crystal  symmetry  theory  result  experimental value
palladium triphosphide (PdP$_{3}$)  Im$\bar{3}$, cubic  r2SCAN  average linear thermal expansion coefficient at 100 K 4.0 10⁻⁶/K; average linear thermal expansion coefficient at 200 K 7.4 10⁻⁶/K; average linear thermal expansion coefficient at 300 K 8.6 10⁻⁶/K; average linear thermal expansion coefficient at 400 K 9.2 10⁻⁶/K; average linear thermal expansion coefficient at 500 K 9.5 10⁻⁶/K; average linear thermal expansion coefficient at 700 K 9.8 10⁻⁶/K  -
TiSn$_{3}$O$_{8}$  Immm, orthorhombic  r2SCAN  average linear thermal expansion coefficient at 1000 K 6.2 10⁻⁶/K; average linear thermal expansion coefficient at 1300 K 6.3 10⁻⁶/K  -
Ag$_{3}$Ga$_{2}$AlSe$_{6}$  I$\bar{4}$, tetragonal  r2SCAN  average linear thermal expansion coefficient at 100 K 2.7 10⁻⁶/K; average linear thermal expansion coefficient at 200 K 5.4 10⁻⁶/K; average linear thermal expansion coefficient at 300 K 6.2 10⁻⁶/K; average linear thermal expansion coefficient at 400 K 6.5 10⁻⁶/K; average linear thermal expansion coefficient at 500 K 6.6 10⁻⁶/K; average linear thermal expansion coefficient at 700 K 6.8 10⁻⁶/K  -
chalcopyrite cadmium silicon phosphide  -  r2SCAN  average linear thermal expansion coefficient at 1000 K 6.4 10⁻⁶/K; average linear thermal expansion coefficient at 1300 K 6.4 10⁻⁶/K  -
ordered Sn$_{0.125}$Ge$_{0.875}$  P$\bar{4}$3m, cubic  r2SCAN  average linear thermal expansion coefficient at 1000 K 7.8 10⁻⁶/K; average linear thermal expansion coefficient at 1300 K 7.9 10⁻⁶/K  -
LaRu$_{2}$Al$_{2}$B  P4/mmm, tetragonal  r2SCAN  average linear thermal expansion coefficient at 100 K 3.9 10⁻⁶/K; average linear thermal expansion coefficient at 200 K 6.3 10⁻⁶/K; average linear thermal expansion coefficient at 300 K 7.3 10⁻⁶/K; average linear thermal expansion coefficient at 400 K 7.7 10⁻⁶/K; average linear thermal expansion coefficient at 500 K 8.0 10⁻⁶/K; average linear thermal expansion coefficient at 700 K 8.2 10⁻⁶/K  -
GeSiO4  P3121  r2SCAN  average linear thermal expansion coefficient at 1300 K 10.2 10⁻⁶/K  -
Ta$_{2}$AlC MAX phase  P6$_{3}$/mmc, hexagonal  r2SCAN  average linear thermal expansion coefficient at 100 K 3.1 10⁻⁶/K; average linear thermal expansion coefficient at 200 K 5.1 10⁻⁶/K; average linear thermal expansion coefficient at 300 K 6.0 10⁻⁶/K; average linear thermal expansion coefficient at 400 K 6.5 10⁻⁶/K; average linear thermal expansion coefficient at 500 K 6.8 10⁻⁶/K; average linear thermal expansion coefficient at 700 K 7.1 10⁻⁶/K  linear thermal expansion coefficient 8 10⁻⁶/K (211 MAX phase, polycrystal, dilatometry)
Ti$_{3}$NbN$_{4}$  Pm$\bar{3}$m, cubic  r2SCAN  average linear thermal expansion coefficient at 100 K 3.2 10⁻⁶/K; average linear thermal expansion coefficient at 200 K 6.1 10⁻⁶/K; average linear thermal expansion coefficient at 300 K 7.7 10⁻⁶/K; average linear thermal expansion coefficient at 400 K 8.5 10⁻⁶/K; average linear thermal expansion coefficient at 500 K 9.0 10⁻⁶/K; average linear thermal expansion coefficient at 700 K 9.5 10⁻⁶/K  -
Ba$_{5}$Ta$_{4}$O$_{15}$  P$\bar{3}$m1, trigonal  r2SCAN  average linear thermal expansion coefficient at 100 K 7.3 10⁻⁶/K; average linear thermal expansion coefficient at 200 K 9.7 10⁻⁶/K; average linear thermal expansion coefficient at 300 K 10.8 10⁻⁶/K; average linear thermal expansion coefficient at 400 K 11.3 10⁻⁶/K; average linear thermal expansion coefficient at 500 K 11.6 10⁻⁶/K; average linear thermal expansion coefficient at 700 K 11.9 10⁻⁶/K  -
L12 Cu3Ag  Pm-3m  r2SCAN  average linear thermal expansion coefficient at 1000 K 17.7 10⁻⁶/K  -
ordered Ge$_{0.125}$Si$_{0.875}$  P$\bar{4}$3m, cubic  r2SCAN  average linear thermal expansion coefficient at 100 K 0.2 10⁻⁶/K; average linear thermal expansion coefficient at 200 K 2.2 10⁻⁶/K; average linear thermal expansion coefficient at 300 K 3.4 10⁻⁶/K; average linear thermal expansion coefficient at 400 K 4.0 10⁻⁶/K; average linear thermal expansion coefficient at 500 K 4.3 10⁻⁶/K; average linear thermal expansion coefficient at 700 K 4.6 10⁻⁶/K  -
ordered CdTe$_{0.25}$Se$_{0.75}$  P$\bar{4}$3m, cubic  r2SCAN+rVV10  average linear thermal expansion coefficient at 100 K 0.9 10⁻⁶/K; average linear thermal expansion coefficient at 200 K 3.1 10⁻⁶/K; average linear thermal expansion coefficient at 300 K 3.7 10⁻⁶/K; average linear thermal expansion coefficient at 400 K 3.9 10⁻⁶/K; average linear thermal expansion coefficient at 500 K 4.0 10⁻⁶/K; average linear thermal expansion coefficient at 700 K 4.0 10⁻⁶/K  -
ZrGe  Pnma  r2SCAN  average linear thermal expansion coefficient at 100 K 5.9 10⁻⁶/K; average linear thermal expansion coefficient at 200 K 8.6 10⁻⁶/K; average linear thermal expansion coefficient at 300 K 9.3 10⁻⁶/K; average linear thermal expansion coefficient at 400 K 9.6 10⁻⁶/K; average linear thermal expansion coefficient at 500 K 9.8 10⁻⁶/K; average linear thermal expansion coefficient at 700 K 10.0 10⁻⁶/K  -
alpha-tungsten carbide  -  r2SCAN  average linear thermal expansion coefficient at 1000 K 5.0 10⁻⁶/K; average linear thermal expansion coefficient at 1300 K 5.1 10⁻⁶/K  -
anatase titanium dioxide  I4$_{1}$/amd, tetragonal  r2SCAN  average linear thermal expansion coefficient at 100 K 1.9 10⁻⁶/K; average linear thermal expansion coefficient at 200 K 4.6 10⁻⁶/K; average linear thermal expansion coefficient at 300 K 6.1 10⁻⁶/K; average linear thermal expansion coefficient at 400 K 6.9 10⁻⁶/K; average linear thermal expansion coefficient at 500 K 7.4 10⁻⁶/K; average linear thermal expansion coefficient at 700 K 7.8 10⁻⁶/K  linear thermal expansion coefficient 5.78 10⁻⁶/K (298.15 K, synchrotron powder X-ray diffraction)
Ta  P-421m  r2SCAN  average linear thermal expansion coefficient at 1000 K 5.5 10⁻⁶/K; average linear thermal expansion coefficient at 1300 K 5.5 10⁻⁶/K  -
Sc$_{4}$GeTe$_{3}$  Cmmm, orthorhombic  r2SCAN  average linear thermal expansion coefficient at 1000 K 13.7 10⁻⁶/K; average linear thermal expansion coefficient at 1300 K 13.9 10⁻⁶/K  -